DFT results

OZn by B3LYP (remark: without LO-TO splitting) → highest optical phonon frequency at Γ 538 cm-1; vs experimental value: highest zone-centre phonon 552 cm⁻¹ (the silent B1 mode, at 10 K, by inelastic neutron scattering, on a single crystal)
monoclinic GeSe₄Sn (C2/m) by optB88-vdW (remark: without LO-TO splitting) → highest optical phonon frequency at Γ 242 cm-1
tetragonal Pb₄PdPt (P4/mmm) by r²SCAN (remark: without LO-TO splitting) → highest optical phonon frequency at Γ 117 cm-1
NiAs-type SeTi, +2% biaxial strain in the (11-20) plane by PET-MAD-S 1.6 (machine-learned potential) (remark: without LO-TO splitting) → highest optical phonon frequency at Γ 275 cm-1
tetragonal AlInS₄Zn (I4̄), +3% biaxial strain in the (100) plane, other dimensions held by r²SCAN (remark: without LO-TO splitting) → highest optical phonon frequency at Γ 424 cm-1
tetragonal CdPb₄S₅ (I4/mmm) by MACE-MPA-0 (machine-learned potential) (remark: without LO-TO splitting) → highest optical phonon frequency at Γ 293 cm-1
tetragonal AsGeRu₂Sr (I4mm) by PET-OMat-S (machine-learned potential) (remark: without LO-TO splitting) → highest optical phonon frequency at Γ 269 cm-1
orthorhombic GeS₂Sn (Pmc2₁) by r²SCANh (remark: without LO-TO splitting) → highest optical phonon frequency at Γ 329 cm-1